Calculated properties

## Pd5BiSe2 (I4/mmm, tetragonal)
r2SCAN+rVV10 results
DOS at the Fermi level (SOC included): 0.49 per eV per atom

## W4Mo3 (C2/m, monoclinic)
HSE results
average DOS within approximately ±0.4 eV of the Fermi level: 0.388 states/eV per atom

## Rb2SrTa2O7 (I4/mmm, tetragonal)
r²SCAN results
mass density: 6.74 g/cm3
energy relative to competing phases: -51 meV per atom
energy of cohesion: 6.24 eV per atom

## SrLaGaO4 (I4mm, tetragonal), Ga(La), at the chemical potential limit most favorable to the defect
r2SCAN with HSE06 band edges results
defect formation energy at mid-gap: 2.22 eV

## MgN2Cl2 (C2/m)
r2SCAN+rVV10 results
shortest N–N distance: 1.09 Å
nearest-neighbour bond length d(Mg–Cl): 2.50 Å

## Ag3P11 (Cm), (11-1) surface, ending in half a plane of Ag over AgP, from the bulk band edges
r²SCAN results
VBM depth below vacuum: 4.89 eV

## TiNiZn2 (F-43m, cubic)
r²SCAN results
λ_dip (reflectance): 550 nm
reflectivity at the dip: 45 %

## Ca3Rh2Ge4 (C2/m)
r²SCAN results
L*: 75
CIELAB a*: -1
yellowness (b*): 3
metric chroma C*_ab: 3

## Mo3SCl7 (P3m1, trigonal)
r2SCAN+U+rVV10 results
mass density: 3.61 g/cm3

## BaTi4O9 (Pmmn), (001) surface, ending in 2 O over O
r²SCAN results
theoretical energy gap at the surface: 3.11 eV

## Y2ZnAl2 (P4/mbm, tetragonal)
r²SCAN results
ε_1 at 633 nm: -0.38
imaginary part of the dielectric function at 633 nm: 19

## Sr3GaP3 (Cmce, orthorhombic)
r2SCAN+rVV10 results
upper limit of the phonon spectrum: 338 cm⁻¹
ω_LO,max at Γ: 338 cm⁻¹
DOS-weighted average phonon frequency ω_av: 169 cm⁻¹
equivalent Debye temperature for the first phonon frequency moment: 324 K
width of the widest forbidden frequency range between phonon bands: 11 cm⁻¹
E_ZPE: 31.4 meV per atom

## α-quartz SiO2 (P3221, trigonal), As(Si)-H(i) pair
r²SCAN results
remark: As_Si–H_i(+2) is lower with its parts further apart
metastable (2+/+) charge transition level above the VBM: 1.25 eV

## TlPbCeCl6 (P-31c, trigonal)
r2SCAN+U shifted to the HSE06 gap results
direct absorption onset at α = 1 μm⁻¹: 6.18 eV
theoretical excess of the optical onset over the energy gap: 1.34 eV
direct absorption onset at α = 10 μm⁻¹: 7.46 eV
589 nm absorption coefficient due to k-conserving transitions: 0.00 per μm
η_max of an ideal 0.5 μm thick solar cell (direct transitions only): 0.0 %

## HfO2 (Pca21), La on Hf's site next to Ta on Hf's site
r²SCAN results
(+/0) charge transition level above the VBM: 0.00 eV
(0/-) charge transition level above the VBM: 4.05 eV
(-/3-) charge transition level above the VBM: 4.42 eV

## Zr2Fe2GeSiC (Cm, monoclinic)
r²SCAN results
stiffness matrix element C44: 144 GPa
stiffness matrix element C55: 88.1 GPa
stiffness matrix element C66: 99.9 GPa
stiffness matrix element C15: 15.3 GPa
stiffness matrix element C25: 0.9 GPa
stiffness matrix element C35: -13.2 GPa

## La6YRh4 (P1, triclinic)
r²SCAN results
atomic volume: 27.7 Å³ per atom

## LiCrS2 (P-3m1, trigonal)
r²SCAN results
Cr NQCC (absolute value): 1.24 MHz
Cr NQR frequency ν_NQR (highest line): 0.636 MHz
V_zz at the S nucleus: -1.60 ×10²¹ V/m²
electric field gradient asymmetry η at the sulfur nucleus: 0.02
S NQCC (absolute value): 2.69 MHz
S NQR frequency ν_NQR (highest line): 1.34 MHz

## MnPdPt2O6 (Cmmm, orthorhombic)
r²SCAN results
remark: not the ground state
atomic volume: 11.3 Å³ per atom

## Cd3TeS2 (Fdd2, orthorhombic), Te(Cd), 16b site (0.02, 0.08, 0.51)
r2SCAN+rVV10 with HSE06 band edges results
0–0 transition energy for hole capture starting from charge state 0: 0.88 eV
reorganisation energy λ for hole capture by a centre of charge 0: 0.31 eV
mean phonon energy E_ph for capture of a hole by the 0 charge state: 16 meV
lower bound on the electron–phonon coupling strength (Huang–Rhys S) for hole capture at defect charge 0: 19.7
classical NMP hole-capture barrier (initial charge state 0): 0.27 eV
luminescence peak if a centre of charge 0 captures a hole radiatively: 0.57 eV

## Ba5(BO3)3F (Pnma, orthorhombic)
GGA-PBE results
cell parameter a: 7.730 Å
lattice parameter b: 15.036 Å
unit cell dimension c: 10.349 Å
measured: a = 7.608, b = 14.83, c = 10.287 Å (293 K, diffraction, on the paper's own axes)

## Lu5Y3O12 (I212121, orthorhombic)
r²SCAN results
upper limit of the phonon spectrum: 621 cm⁻¹
ω_LO,max at Γ: 621 cm⁻¹
DOS-weighted average phonon frequency ω_av: 316 cm⁻¹
equivalent Debye temperature for the first phonon frequency moment: 605 K
width of the widest forbidden frequency range between phonon bands: 14 cm⁻¹
E_ZPE: 58.7 meV per atom

## Ba2CuAg3Sb4 (P-4m2), 121Sb Mössbauer spectrum
r2SCAN+rVV10 results
⟨δ⟩ relative to InSb: -0.24 mm/s

## Fe3Co5 (Cmmm, orthorhombic)
r²SCAN results
magnetization M: 2.28 μB/atom